Computed values

According to r2SCAN, Ru₂Rh₃Pt₂ (space group C2/m, monoclinic) has a distance to the convex hull of 37 meV per atom, a crystal binding energy relative to isolated atoms of 5.76 eV per atom, a N(EF) of 1.14 per eV per atom, a bare Sommerfeld coefficient of 18.76 mJ/(mol K²), a crystallographic density Dx of 15.18 g/cc and a ΔHf (incl. SOC) of -0.007 eV per atom.

According to PBEsol+DMFT, VSn₃S₇Se (space group P3m1, trigonal) has a γ of 74.60 mJ/(mol K²).

At the r²SCAN+rVV10 level, Ta₂PdSe₅ (space group Cmcm, orthorhombic) shows a distance to the convex hull of 27 meV per atom, a crystal binding energy relative to isolated atoms of 5.12 eV per atom, a N(EF) of 0.12 per eV per atom, a bare Sommerfeld coefficient of 2.32 mJ/(mol K²), a crystallographic density Dx of 7.78 g/cc and a ΔHf (incl. SOC) of -0.789 eV per atom.

At the r2SCAN level, ScAuSi (space group P2₁/m, monoclinic) shows a distance to the convex hull of 12 meV per atom, a crystal binding energy relative to isolated atoms of 4.83 eV per atom, a N(EF) of 0.14 per eV per atom, a bare Sommerfeld coefficient of 1.02 mJ/(mol K²), a crystallographic density Dx of 8.62 g/cc and a ΔHf (incl. SOC) of -0.817 eV per atom.

According to PBEsol+DMFT, CoNi (space group P-6m2) has a γ of 37.12 mJ/(mol K²).

According to PBEsol+DMFT, Co5Ni (space group P4/mmm) (on the lattice of Rh5Ni) has a γ of 269.64 mJ/(mol K²).

At the PBEsol+DMFT level, TiCrNb₂C₄ (space group C2/m, monoclinic) shows a γ of 22.048 mJ/(mol K²).

According to PBEsol+DMFT, TaMoRh₆ (space group P-6m2, hexagonal) has a γ of 15.472 mJ/(mol K²).

At the r2SCAN level, Pd₂AuBi (space group P4/mmm, tetragonal) shows a distance to the convex hull of 55 meV per atom, a crystal binding energy relative to isolated atoms of 3.64 eV per atom, a N(EF) of 0.32 per eV per atom, a bare Sommerfeld coefficient of 3.04 mJ/(mol K²), a crystallographic density Dx of 13.95 g/cc and a ΔHf (incl. SOC) of -0.105 eV per atom.

According to PBEsol+DMFT, Ni₂InTe (space group Pbcm, orthorhombic) has a γ of 8.120 mJ/(mol K²).

According to r2SCAN, hP12-WB2 (space group P63/mmc) has a 0 K bulk modulus of 326 GPa, a 300 K bulk modulus of 323 GPa, an isobaric heat capacity at 300 K of 49.5 J/(mol K), a mass-specific heat capacity at 300 K of 0.241 J/g·K and an electronic contribution to the heat capacity of 0.6 J/(mol K). When WB2 (P63/mmc) is measured, the bulk modulus is 349 GPa (powder, ultrasonic).

At the PBEsol+DMFT level, Zr2NbAuN (space group P4/mmm) shows a γ of 7.435 mJ/(mol K²).

According to r2SCAN, Au₅In₂Sb₂ (space group P-1, triclinic) has a distance to the convex hull of 45 meV per atom, a crystal binding energy relative to isolated atoms of 3.10 eV per atom, a N(EF) of 0.36 per eV per atom, a bare Sommerfeld coefficient of 7.74 mJ/(mol K²), a crystallographic density Dx of 11.78 g/cc and a ΔHf (incl. SOC) of -0.099 eV per atom.

At the r2SCAN level, CrRhAl₂ (space group Fm-3m, cubic) shows a distance to the convex hull of 26 meV per atom, a crystal binding energy relative to isolated atoms of 4.70 eV per atom, a N(EF) of 0.32 per eV per atom, a bare Sommerfeld coefficient of 3.00 mJ/(mol K²) and a crystallographic density Dx of 6.33 g/cc.

At the r2SCAN level, Ce₂RhIn₈ (space group P4/mmm, tetragonal) shows a volume V at T = 300 K of 24.82 Å^3/atom, a ρ(300 K) of 7.92 g/cc, a static bulk modulus of 66 GPa, a 0 K bulk modulus of 65 GPa, a 300 K bulk modulus of 62 GPa and an isobaric heat capacity at 300 K of 278 J/(mol K). Experimentally, Ce2RhIn8 (P4/mmm) has a volume of 24.25 Å³/atom (298 K, diffraction) and a bulk modulus of 71.4 GPa (tetragonal Ho2CoGa8 type, powder, 295 K, high-pressure x-ray diffraction).

According to r2SCAN, TaB₃ (space group C2/m, monoclinic) has a distance to the convex hull of 130 meV per atom, a crystal binding energy relative to isolated atoms of 7.11 eV per atom, a N(EF) of 0.19 per eV per atom, a bare Sommerfeld coefficient of 1.84 mJ/(mol K²), a crystallographic density Dx of 10.35 g/cc and a ΔHf (incl. SOC) of -0.470 eV per atom.